Computed values

Fe2Zn [I41/amd] was studied in r²SCAN, where its number of electrons in occupied 3d states per Fe atom equals 6.8, its barycentre of the filled part of the Fe 3d band referenced to the Fermi energy equals -2.58 eV, its number of electrons in occupied 3d states per Zn atom equals 9.9 and its barycentre of the filled part of the Zn 3d band referenced to the Fermi energy equals -7.53 eV.

Within r²SCAN, TiV8W3 [P3m1] is found to have a bulk modulus B0 of 225 GPa.

monolayer PtTeSe stacked on monolayer HfS2 was studied in r2SCAN+rVV10, where its binding energy between the layers equals 14.33 meV Å⁻², its interface spacing equals 3.342 Å and its interface dipole Δ equals -0.006 eV.

Within r²SCAN, FrF2 [I4/mmm] is found to have an E above hull of 0.0 meV atom⁻¹, a density of 5.86 g/cm³ and a ΔHf (incl. SOC) of -1.996 eV/atom.

ZrTiPt2Si2 [P-4m2] was studied in N12 (remark: without LO-TO splitting), where its ω_max(Γ) equals 351 cm^-1.

Within r²SCAN, BaZn2Si2O7 [Cmcm] is found to have a cell volume per atom of 14.0 Å^3/atom. In experiments on BaZn2Si2O7 (Cmc21), the volume is 13.93 Å³/atom (diffraction).

Electrons in SrTi(AsO4)2 [C2/m] was studied in r2SCAN+SOC, where its thermopower at 900 K for a doping level of 1e+18 cm⁻³ equals -713 μV K⁻¹, its thermopower at 900 K for a doping level of 1e+19 cm⁻³ equals -515 μV K⁻¹, its thermopower at 900 K for a doping level of 1e+20 cm⁻³ equals -317 μV K⁻¹ and its thermopower at 900 K for a doping level of 1e+21 cm⁻³ equals -130 μV K⁻¹.

The (101) surface plane of Ti5NiGa4 [P4/mmm] (thickness t = 11.0 Å) was studied in optB88-vdW (remark: doubtful), where its work function equals 3.69 eV.